Computed values

Formula; Space group; Case; Functional; Remark; Result; experiment
tetragonal Ge2 Hf2 Nb1; P4/mbm; -; PBEsol; without LO-TO splitting; top optical phonon 277 cm-1; -
orthorhombic C10H6As4Se4; Fmmm; -; SCAN+rVV10; -; mean electron mass 0.41 m_e; -
trigonal Ag3 In2 Sb1 Se6; P-3m1; -; r2SCAN; -; "width of hyperbolic range 0.08 eV; mean interband ε2 from 800 to 2500 nm 4.3"; -
MgPd5P4; P2/m; -; r2SCAN+rVV10; -; volume 15.7 Å³/atom; -
orthorhombic Ba1 Cu2 Se2; Fddd; -; r2SCAN; -; mean electron mass 0.20 m_e; -
tetragonal Ag3 Se4 Si1 (001); I-42m; terminated by a half layer of Ag, with 2 Se beneath; r2SCAN+rVV10; -; surface energy 0.40 J/m2; -
monoclinic Ag1 Ca2 Te4 Y1; P2/m; -; r2SCAN+rVV10 shifted to the HSE06 gap; -; "refractive index at long wavelengths 2.74; electronic permittivity 7.52; refractive index at 589 nm 3.10; birefringence at long wavelengths 0.044; birefringence at 589 nm 0.119; onset of direct absorption at 1 per μm 2.25 eV"; -
monoclinic Co1 Ir1 Ru2 Sc2; C2/m; -; r2SCAN; -; volume 15.7 Å³/atom; -
monoclinic Ba2 Hf3 O8; C2/m; Hf vacancy defect, Wyckoff position 4h (0, 0.26, 0.5); r2SCAN with HSE06 band edges; further charges may be stable; "unpaired electrons (charge +3) 1; unpaired electrons (charge +2) 0.00; unpaired electrons (charge +1) 1; unpaired electrons (charge 0) 0.00; unpaired electrons (charge -1) 1; unpaired electrons (charge -3) 1"; -
hexagonal Bi3 Ga3 Sc10; P-62m; -; r2SCAN; -; net spin moment (with spin-orbit coupling) 1.15 μB per formula unit; -
ScTi2Fe3; P4/mmm; -; LDA; -; density of states within about 0.2 eV of the Fermi level 0.793 states/eV per atom; -
tetragonal Li5 O4 Tl1; P4_2/nmc; Dy dopant on a Tl site; r2SCAN with HSE06 band edges; -; "unpaired electrons outside 4f shells (charge +1) 1; unpaired electrons outside 4f shells (charge 0) 0.00"; -
orthorhombic B1 Pd1 Pt1; Pmn2_1; -; r2SCAN; -; "states at the Fermi level per eV per atom of its element (Pd 4d) 0.19; states at the Fermi level per eV per atom of its element (Pt 5d) 0.19; states at the Fermi level per eV per atom of its element (B 2p) 0.21"; -
tetragonal CuGaS2(101)/cubic Cu3TaSe4(110); -; -; r2SCAN+rVV10; -; "work of separation 0.706 J/m²; shortest distance across 2.14 Å; interface dipole 0.974 eV"; -
hexagonal Co1 Ge1 Mn1; P6_3/mmc; -; PBEsol; -; "lattice constant a 4.023 Å; lattice constant c 5.022 Å; density 8.801 g/cm³; mean distance to the nearest neighbour 2.385 Å; mean distance from Ge to its 11 nearest neighbours 2.530 Å"; a = 4.087, c = 5.316 Å (hexagonal Ni2In-type, X-ray diffraction)
hexagonal Mo1 Pd3; P6_3/mmc; -; HSE12s; without LO-TO splitting; top optical phonon 243 cm-1; -
monoclinic Mn1 O6 Pd1 Y2; P2_1/c; -; r2SCAN+U; -; "elastic constant (C44) 88.4 GPa; elastic constant (C55) 59.8 GPa; elastic constant (C66) 88.6 GPa; elastic constant (C15) -7.5 GPa; elastic constant (C25) -10.5 GPa; elastic constant (C35) 23.9 GPa"; -
tetragonal Co2 Ga1 Ge1 Sr2; P4mm; -; r2SCAN; doubtful: it relaxed to a cell whose proportions differ from the given one's by over 8%; density of states within about 0.2 eV of the Fermi level 0.706 states/eV per atom; -
tetragonal Pd1 Pt2 Si2; P4/mbm; -; PET-OMat-S (machine-learned potential); -; "shear modulus (Hill average) 35.80 GPa; Young's modulus (Hill average) 100.9 GPa; elastic constant C11 235.8 GPa; elastic constant C12 158.4 GPa; elastic constant C13 165.3 GPa; elastic constant C33 216.5 GPa"; -
monoclinic Hf1 In2 S3; P2_1/m; -; HSE06 with spin–orbit coupling; -; "undoped Seebeck coefficient with scattering by density of states (300 K) -20 μV/K; undoped Seebeck coefficient with scattering by density of states (600 K) -5 μV/K; undoped Seebeck coefficient with scattering by density of states (900 K) 5 μV/K"; -
orthorhombic Ag2 Se1 Sn1 Te2; Cmc2_1; -; r2SCAN+rVV10; -; "field gradient Vzz (Se) -25.2 ×10²¹ V/m²; field gradient's asymmetry (Se) 0.69"; -
tetragonal Al2 Au9 Sr1; I4_1/amd; -; r2SCAN; -; "unscreened plasma energy of free electrons 4.59 eV; least unscreened plasma energy over polarisations 4.42 eV; plasmonic quality −ε1/ε2 at 633 nm 2.0; sunlight absorbed by an opaque piece 22 %; daylight through a 10 nm film 42 %; width of hyperbolic range 0.00 eV"; -
wurtzite GaN (11-20); P6_3mc; GaN-terminated, with GaN beneath, from the bulk band edges; r2SCAN; -; surface ionization energy 6.03 eV; "GaN (P63mc): surface ionisation energy = 7.5 eV (p-type; sum of electron affinity and band gap)"
Sc2FeSn6; Cmmm; -; r2SCAN; -; "nearest neighbours (Fe–Sn) 2.73 Å; nearest neighbours (Sn–Sn) 2.93 Å; nearest neighbours (Sc–Sn) 3.09 Å"; -